Within r2SCAN meta-GGA, LuBiO3 (No. 62) (at 600 kelvin) is found to have a cubic forces at classical thermal displacements percent of harmonic of 24, a four phonon percent of heat carrying phonons scattering of 16 and a tunnelling percent of conductivity of 21.
Within r2SCAN+rVV10 shifted to the HSE06 gap, NaH4I (No. 71) is found to have a refractive index at 589 nm (along a) of 1.59, a refractive index at 589 nm (along b) of 1.62 and a refractive index at 589 nm (along c) of 1.52.
Ca6Co3ScO12 (No. 5) was studied in r2SCAN+U, where its net moment equals 0.00 μB/atom.
HfMoIr6 (No. 123) was studied in r2SCAN meta-GGA, where its energy of formation equals -0.61 eV/atom.
P-type carriers in ordered Mg0.25Hg0.75Te (No. 215) was studied in r2SCAN + spin-orbit coupling (remark: The undoped crystal's own electrons and holes change the coefficient by 10 μV/K or more up to 10¹⁸ per cm³ at 300 K, up to 10¹⁹ at 600 K and up to 10¹⁹ at 900 K, and the second set's often at heavier doping and lower temperature too. Those values, of which some even have their sign reversed, hang on the gap, and on giving electrons and holes the same relaxation time. r2SCAN usually makes a gap too narrow. HSE06 gives these bands a gap of 0.48 eV), where its Seebeck coefficient at 300 K (doping 1e+18 per cm³) equals 398 μV/K, its Seebeck coefficient at 300 K (doping 1e+19 per cm³) equals 267 μV/K, its Seebeck coefficient at 300 K (doping 1e+20 per cm³) equals 104 μV/K and its Seebeck coefficient at 300 K (doping 1e+21 per cm³) equals 31 μV/K.
A neutral vacancy on the selenium sublattice (site 1 of 3) in Pt3TeS2Se3 (No. 156) (supercell of 36 atoms) was studied in r2SCAN+D3(BJ), where its mean outward shift of the defect site's first shell of neighbours equals 0.129 Å and its largest shift of a host atom equals 0.232 Å.
Within r2SCAN meta-GGA, Ba8Ta7O24 (No. 164) is found to have a bulk modulus of 147 GPa.
Pnma Ca2SiO4(100) on R-3c AlF3(11-20) was studied in r2SCAN+rVV10 with HSE06 band edges, where its valence offset (film less substrate) equals 3.95 eV and its conduction offset (film less substrate) equals -0.865 eV.
A nickel-on-magnesium substitution in BaCaMgSbP (No. 36) was studied in r2SCAN+rVV10 with HSE06 band edges, where its zero phonon line (hole capture at charge -1) equals 0.75 eV, its relaxation energy (hole capture at charge -1) equals 0.18 eV, its mean phonon energy (hole capture at charge -1) equals 21 meV, its lower bound on the Huang Rhys factor (hole capture at charge -1) equals 8.5, its classical barrier to nonradiative capture (hole capture at charge -1) equals 0.46 eV and its emission peak if radiative (hole capture at charge -1) equals 0.57 eV.
Within r2SCAN + spin-orbit coupling, electrons in CsAlO2 (Fd-3m) is found to have a Seebeck coefficient at 600 K (doping 1e+18 per cm³) of -478 μV/K, a Seebeck coefficient at 600 K (doping 1e+19 per cm³) of -288 μV/K, a Seebeck coefficient at 600 K (doping 1e+20 per cm³) of -166 μV/K and a Seebeck coefficient at 600 K (doping 1e+21 per cm³) of -135 μV/K.
Rb3Na2InF9 (P-3m1) was studied in r2SCAN meta-GGA, where its energy of formation equals -2.77 eV/atom.
A germanium-on-phosphorus substitution in BaCuSi2P3 (No. 11) (crystallographic site 4f, (x, y, z) = (0.38, 0.55, 0.25)) was studied in r2SCAN with HSE06 band edges (remark: further charges may be stable), where its emission width at 300 K (electron capture at charge 0) equals 0.25 eV.
Within r2SCAN meta-GGA, TaAuZn (No. 129) is found to have a permittivity at 633 nm (ε1) of -11 and a permittivity at 633 nm (ε2) of 24.
Within r2SCAN + spin-orbit coupling, electrons in Sc2Mo3Si4 (Pnma) (remark: The undoped crystal's own electrons and holes change the coefficient by 10 μV/K or more up to 10²¹ per cm³ at 300 K, up to 10²¹ at 600 K and up to 10²¹ at 900 K, and the second set's often at heavier doping and lower temperature too. Those values, of which some even have their sign reversed, hang on the overlap, and on giving electrons and holes the same relaxation time. HSE06 gives these bands no gap) is found to have a Seebeck coefficient at 600 K (doping 1e+18 per cm³) of -4 μV/K, a Seebeck coefficient at 600 K (doping 1e+19 per cm³) of -5 μV/K, a Seebeck coefficient at 600 K (doping 1e+20 per cm³) of -10 μV/K and a Seebeck coefficient at 600 K (doping 1e+21 per cm³) of -54 μV/K.
Within DFT (PBEsol), ordered MgS0.25Se0.75 (No. 221) (at 3 gigapascals) is found to have a lowest optical phonon at the zone centre (negative if imaginary) of 79.22 cm⁻¹, a mean lattice thermal conductivity at 300 K of 12.11 W/(m K) and a mean lattice thermal conductivity at 300 K with a single isotope of each element of 12.46 W/(m K).
Ba2SmInSe5 (No. 36) was studied in r2SCAN+rVV10, where its electrons per atom (filled shells, Se 4p) equals 4.9 and its band centre from the valence band top (filled shells, Se 4p) equals -1.55 eV.
74.2SnO2·18.3WO3·7.5Ga2O3 glass was studied in r2SCAN meta-GGA (remark: a learned potential made the glass), where its static dielectric constant equals 15.940.
Within r2SCAN meta-GGA, K2RhCl2F4 (No. 139) is found to have a Curie Weiss temperature of -0.91 K.
Sc3Rh2IrSn3 (No. 189) was studied in r2SCAN meta-GGA, where its bulk modulus equals 130 GPa.
Within r2SCAN meta-GGA, Li4RhAgSn2 (No. 115) is found to have a nearest neighbours (Li–Sn) of 2.69 Å, a nearest neighbours (Rh–Sn) of 2.69 Å, a nearest neighbours (Li–Li) of 2.74 Å and a nearest neighbours (Li–Ag) of 2.80 Å.
Within r2SCAN meta-GGA, Ag2ZnBr2Cl2 (No. 216) is found to have a volume of 24.7 Å³/atom.
CoPtCu5 (No. 160) ((0001) biaxial strain, ε = +2.4%) was studied in DFT (PBEsol), where its volume equals 12.3 Å³/atom.
As measured, Mg3La (Fm-3m) has a volume of 26.16 Å³/atom (diffraction). Mg3La (No. 194) was studied in rev-vdW-DF2, where its volume equals 27.9 Å³/atom.
Within r2SCAN meta-GGA, CaY2Au4Al (No. 166) is found to have a field gradient Vzz (Al) of -1.18 ×10²¹ V/m², a field gradient's asymmetry (Al) of 0.00, a quadrupole coupling size (Al) of 4.17 MHz and a highest NQR line (Al) of 1.25 MHz.